an estimate of Ce³⁺'s light (PBEsol ΔSCF and a learned potential's force constants) gives hexagonal Cs3Gd2I9 (P6_3/mmc) an estimated Stokes shift of Ce³⁺ of 0.35 eV and an estimated width of each of Ce³⁺'s two emission bands at 300 K of 224 meV. optB88-vdW predicts that Mn4FePtNi4 (P4mm) (+1.6% biaxial strain in the (001) plane) has a magnetic moment of 1.92 μB per atom. r2SCAN predicts that YMo6Se8 (R-3) has a shear modulus of 38.6 GPa, a Young's modulus of 99.7 GPa, a Poisson ratio of 0.29, a density of 6.97 g/cm³, a hydrostatic bulk modulus of 75.9 GPa and a universal anisotropy index of 1.1. r2SCAN+rVV10 gives TiO2(101) [P4_2/mnm]/tetragonal BaMoO4(101) a work of separation of 0.853 J/m², a shortest distance across of 1.94 Å and an interface dipole of 2.26 eV. WC predicts that hexagonal GaAs (P6_3/mmc) (remark: doubtful) has a mean Fermi velocity of 8.454 10⁵ m/s. PBEsol gives V4Mo3Mn (P4/mmm) a volume of 13.5 Å³ per atom. HSE06 predicts that Bi_Ge–F_i in Ge has a net spin moment (charge 0) of 0 μB. r2SCAN+rVV10 gives Cu(001) on NbB(010) (CrB type) a work of separation of 3.61 J/m², a work of adhesion (at most twice the metal's surface energy) of 3.61 J/m², a contact angle of 38 degrees and a spacing of 2.00 Å. r2SCAN gives tetragonal La5ScMg2 (I4/mmm) a states at the Fermi level per eV per atom of its element (La 5d) of 1.33, a states at the Fermi level per eV per atom of its element (La 4f) of 0.13 and a states at the Fermi level per eV per atom of its element (Sc 3d) of 0.91. the Wannier-Mott model (on r2SCAN's masses and permittivity) gives InGa2N3 (Cmc21) (remark: by the Wannier-Mott model) a calculated binding energy of the exciton that the optical gap counts of 0.03 eV. r2SCAN+U gives trigonal LaCrTeO6 (P-31c) a quadrupole coupling size (O) of 5.92 MHz and a highest NQR line (O) of 1.68 MHz. r2SCAN+rVV10 gives monoclinic AsN2Se2 (C2/m) a mean Bader charge (As) of 0.66 e, a mean Bader charge (N) of -0.01 e and a mean Bader charge (Se) of -0.32 e. r2SCAN predicts that KVO2(SO4) (P212121) has an electron mass (along a) of 0.61 m_e. r2SCAN predicts that Y3Ni2Sn4 (C2/m) has a permittivity at 633 nm (ε1) of 6.4 and a permittivity at 633 nm (ε2) of 14. r2SCAN gives rhombohedral EuZrAs2 (R-3m) an interband ε2 (0.5 eV) of 43, an interband ε2 (0.75 eV) of 25, an interband ε2 (1 eV) of 14, an interband ε2 (1.25 eV) of 13, an interband ε2 (1.5 eV) of 13 and an interband ε2 (2 eV) of 13. r2SCAN gives monoclinic Mn2FeGeC (C2/m) a plasma frequency of 3.11 eV, a rms Fermi velocity of 3.48 ×10⁵ m/s, a resistivity times mean free path of 18.9 ×10⁻¹⁶ Ω m², a lowest plasma frequency of 2.78 eV, a highest plasma frequency of 3.59 eV and a resistivity times mean free path along best axis of 14.2 ×10⁻¹⁶ Ω m². r2SCAN predicts that NbV2Mo3 (P4/mmm) has a volume of 15.1 Å³ per atom. r2SCAN + SOC gives electron carriers in tetragonal Zr3Pd4Bi2Sb2 (I-42m) (remark: The undoped crystal's own electrons and holes change the coefficient by 10 μV/K or more up to 10¹⁸ per cm³ at 600 K and up to 10¹⁹ at 900 K, and the second set's often at heavier doping and lower temperature too. Those values hang on the gap, and on giving electrons and holes the same relaxation time. HSE06 gives these bands a gap of 0.58 eV) a highest power factor over relaxation time (300 K) of 12 ×10¹⁰ W/(m K² s), a highest power factor over relaxation time (600 K) of 37 ×10¹⁰ W/(m K² s) and a highest power factor over relaxation time (900 K) of 61 ×10¹⁰ W/(m K² s). r2SCAN predicts that 193Ir Mössbauer spectroscopy of orthorhombic SrIrSn2 (Cmcm) has an isomer shift against Ir metal (Ir) of -0.18 mm/s. r2SCAN gives orthorhombic Mn2Ir (Pnma) a volume of 13.9 Å³ per atom. r2SCAN predicts that trigonal LiMg3Rh2 (P-3m1) has a unscreened plasma energy of free electrons of 4.35 eV, a least unscreened plasma energy over polarisations of 4.13 eV, a lowest plasmon of 14.11 eV, a plasmonic quality −ε1/ε2 at 633 nm of 0.70, a sunlight absorbed by an opaque piece of 34 % and a daylight through a 10 nm film of 34 %. optPBE-vdW predicts that tetragonal Ti2CuGe (P4/mmm) has a lowest optical phonon at the zone centre (negative if imaginary) of 114.9 cm⁻¹. MACE-MPA-0 (machine-learned potential) gives Hf4NiPd7Pb4 (P-43m) a volume of 18.5 Å³ per atom. r2SCAN+U gives orthorhombic MnCr3O8 (Cmc2_1) a magnetisation of 0.84 T.